First-principles data

r²SCAN shifted to the HSE06 gap gives La<sub>9</sub>InGe<sub>3</sub>S<sub>21</sub> (R3) a zero-frequency electronic refractive index of 2.52, an ε<sub>∞</sub> of 6.33, a n(589 nm) of 2.67, a birefringence in the long-wavelength limit of 0.007, a double refraction for 589 nm light of 0.009 and an Abbe number of 13.

r²SCAN shifted to the HSE06 gap predicts that AgPdIrF<sub>6</sub> (P4<sub>2</sub>nm) has a zero-frequency electronic refractive index of 2.25, an ε<sub>∞</sub> of 5.05, a n(589 nm) of 1.35, a birefringence in the long-wavelength limit of 0.013, a double refraction for 589 nm light of 0.645 and a photon energy at which the direct absorption coefficient reaches 1 μm⁻¹ of 1.61 eV.

r²SCAN shifted to the HSE06 gap predicts that LiMgIrH<sub>6</sub> (P-43m) has a zero-frequency electronic refractive index of 2.07, an ε<sub>∞</sub> of 4.27, a n(589 nm) of 2.11, an Abbe number of 34, a photon energy at which the direct absorption coefficient reaches 1 μm⁻¹ of 5.55 eV and a calculated absorption onset energy minus bandgap of 0.97 eV.

r²SCAN+U+rVV10 shifted to the HSE06 gap predicts that NaLiCoCl<sub>4</sub> (C2) has a zero-frequency electronic refractive index of 1.68, an ε<sub>∞</sub> of 2.82, a n(589 nm) of 1.70, a birefringence in the long-wavelength limit of 0.036, a double refraction for 589 nm light of 0.037 and an Abbe number of 39.

r²SCAN shifted to the HSE06 gap predicts that CaTe<sub>2</sub>O<sub>5</sub> (Pbcn) has a zero-frequency electronic refractive index of 1.92, an ε<sub>∞</sub> of 3.69, a n(589 nm) of 1.98, a birefringence in the long-wavelength limit of 0.040, a double refraction for 589 nm light of 0.045 and an Abbe number of 23.

r²SCAN shifted to the HSE06 gap predicts that Cu<sub>3</sub>PSe<sub>3</sub>S (Cm) has a zero-frequency electronic refractive index of 3.23, an ε<sub>∞</sub> of 10.4, a n(589 nm) of 3.62, a birefringence in the long-wavelength limit of 0.122, a double refraction for 589 nm light of 0.673 and a photon energy at which the direct absorption coefficient reaches 1 μm⁻¹ of 1.32 eV.

r²SCAN+rVV10 shifted to the HSE06 gap predicts that Tl<sub>2</sub>Ce<sub>2</sub>MnSe<sub>6</sub> (C2/m) has a zero-frequency electronic refractive index of 3.03, an ε<sub>∞</sub> of 9.16, a n(589 nm) of 2.95, a birefringence in the long-wavelength limit of 0.195, a double refraction for 589 nm light of 0.506 and a photon energy at which the direct absorption coefficient reaches 1 μm⁻¹ of 1.25 eV.

r²SCAN+rVV10 shifted to the HSE06 gap gives NaCd<sub>2</sub>Cl<sub>5</sub> (Cmcm) a zero-frequency electronic refractive index of 1.74, an ε<sub>∞</sub> of 3.02, a n(589 nm) of 1.77, a birefringence in the long-wavelength limit of 0.020, a double refraction for 589 nm light of 0.022 and an Abbe number of 34.

r²SCAN shifted to the HSE06 gap predicts that Zr<sub>2</sub>Pt<sub>2</sub>SnGe (Pm) has a zero-frequency electronic refractive index of 3.91, an ε<sub>∞</sub> of 15.3, a n(589 nm) of 5.06, a birefringence in the long-wavelength limit of 0.002, a double refraction for 589 nm light of 0.014 and a photon energy at which the direct absorption coefficient reaches 1 μm⁻¹ of 2.12 eV.

r²SCAN shifted to the HSE06 gap gives Ca<sub>2</sub>LaNbO<sub>6</sub> (R3) a zero-frequency electronic refractive index of 1.99, an ε<sub>∞</sub> of 3.95, a n(589 nm) of 2.03, a birefringence in the long-wavelength limit of 0.051, a double refraction for 589 nm light of 0.055 and an Abbe number of 33.

r²SCAN+U+rVV10 shifted to the HSE06 gap predicts that HgMn<sub>5</sub>Br<sub>12</sub> (C2/m) has a zero-frequency electronic refractive index of 1.99, an ε<sub>∞</sub> of 3.98, a n(589 nm) of 2.05, a birefringence in the long-wavelength limit of 0.049, a double refraction for 589 nm light of 0.055 and an Abbe number of 23.

r²SCAN shifted to the HSE06 gap predicts that AgZn(SeO4)2 (C2/m) has a zero-frequency electronic refractive index of 2.03, an ε<sub>∞</sub> of 4.12, a n(589 nm) of 2.45, a birefringence in the long-wavelength limit of 0.200, a double refraction for 589 nm light of 0.475 and a photon energy at which the direct absorption coefficient reaches 1 μm⁻¹ of 1.98 eV.

r²SCAN shifted to the HSE06 gap gives CuMgPtO<sub>4</sub> (Imma) a zero-frequency electronic refractive index of 2.19, an ε<sub>∞</sub> of 4.81, a n(589 nm) of 2.28, a birefringence in the long-wavelength limit of 0.108, a double refraction for 589 nm light of 0.122 and an Abbe number of 16.

r²SCAN+rVV10 shifted to the HSE06 gap gives Ba2Se3 (C2/m) a zero-frequency electronic refractive index of 2.58, an ε<sub>∞</sub> of 6.64, a n(589 nm) of 2.99, a birefringence in the long-wavelength limit of 0.976, a double refraction for 589 nm light of 1.674 and a photon energy at which the direct absorption coefficient reaches 1 μm⁻¹ of 2.34 eV.

r²SCAN+rVV10 shifted to the HSE06 gap predicts that CaYAuTe3 (Pnma) has a zero-frequency electronic refractive index of 3.09, an ε<sub>∞</sub> of 9.58, a n(589 nm) of 3.70, a birefringence in the long-wavelength limit of 0.075, a double refraction for 589 nm light of 0.278 and a photon energy at which the direct absorption coefficient reaches 1 μm⁻¹ of 1.33 eV.

r²SCAN shifted to the HSE06 gap gives La<sub>3</sub>As<sub>2</sub>O<sub>7</sub>Cl (P4<sub>2</sub>/mnm) a zero-frequency electronic refractive index of 1.90, an ε<sub>∞</sub> of 3.61, a n(589 nm) of 1.94, a birefringence in the long-wavelength limit of 0.003, a double refraction for 589 nm light of 0.004 and an Abbe number of 34.

r²SCAN shifted to the HSE06 gap gives In(SeO<sub>4</sub>)F (C2/m) a zero-frequency electronic refractive index of 1.67, an ε<sub>∞</sub> of 2.79, a n(589 nm) of 1.69, a birefringence in the long-wavelength limit of 0.035, a double refraction for 589 nm light of 0.037 and an Abbe number of 45.

r²SCAN+rVV10 shifted to the HSE06 gap gives Na<sub>4</sub>LaNp<sub>3</sub>Se<sub>8</sub> (R-3m) a zero-frequency electronic refractive index of 2.48, an ε<sub>∞</sub> of 6.17, a n(589 nm) of 2.99, a birefringence in the long-wavelength limit of 0.332, a double refraction for 589 nm light of 0.802 and a photon energy at which the direct absorption coefficient reaches 1 μm⁻¹ of 1.86 eV.

r²SCAN shifted to the HSE06 gap + spin-orbit coupling predicts that C<sub>6</sub>H<sub>20</sub>I<sub>4</sub>N<sub>2</sub>O<sub>2</sub>Pb (P2<sub>1</sub>/c) has a zero-frequency electronic refractive index of 2.07, an ε<sub>∞</sub> of 4.27, a n(589 nm) of 2.40, a birefringence in the long-wavelength limit of 0.071, a double refraction for 589 nm light of 0.263 and a photon energy at which the direct absorption coefficient reaches 1 μm⁻¹ of 1.67 eV.

r²SCAN shifted to the HSE06 gap + spin-orbit coupling gives Bi<sub>14</sub>MoO<sub>24</sub> (I4/m) a zero-frequency electronic refractive index of 2.94, an ε<sub>∞</sub> of 8.66, a n(589 nm) of 2.46, a birefringence in the long-wavelength limit of 0.014, a double refraction for 589 nm light of 0.257 and a photon energy at which the direct absorption coefficient reaches 1 μm⁻¹ of 0.82 eV.

r²SCAN shifted to the HSE06 gap predicts that Na4(SeO4)2·3H2O (Fdd2) has a zero-frequency electronic refractive index of 1.56, an ε<sub>∞</sub> of 2.44, a n(589 nm) of 1.58, a birefringence in the long-wavelength limit of 0.011, a double refraction for 589 nm light of 0.012 and an Abbe number of 59.

r²SCAN shifted to the HSE06 gap predicts that Ag<sub>2</sub>ZnF<sub>8</sub> (P4/mcc) has a zero-frequency electronic refractive index of 1.84, an ε<sub>∞</sub> of 3.37, a n(589 nm) of 1.92, a birefringence in the long-wavelength limit of 0.189, a double refraction for 589 nm light of 0.220 and an Abbe number of 13.

In experiments on GeO2 (P42/mnm), the electronic permittivity is 4.1 (in the basal plane). In experiments on GeO2 (hexagonal, P3121), the size of the birefringence is 0.04. In experiments on GeO2 (quartz, P3121), the refractive index is 1.735. r²SCAN shifted to the HSE06 gap gives GeO2 (C2/c) a zero-frequency electronic refractive index of 1.69, an ε<sub>∞</sub> of 2.87, a n(589 nm) of 1.71, a birefringence in the long-wavelength limit of 0.009, a double refraction for 589 nm light of 0.009 and an Abbe number of 51.

r²SCAN+U shifted to the HSE06 gap predicts that Ra<sub>2</sub>NiPuO<sub>6</sub> (Fm-3m) has a zero-frequency electronic refractive index of 2.24, an ε<sub>∞</sub> of 5.01, a n(589 nm) of 2.34, a photon energy at which the direct absorption coefficient reaches 1 μm⁻¹ of 2.63 eV, a calculated absorption onset energy minus bandgap of 0.24 eV and a photon energy at which the direct absorption coefficient reaches 10 μm⁻¹ of 3.75 eV.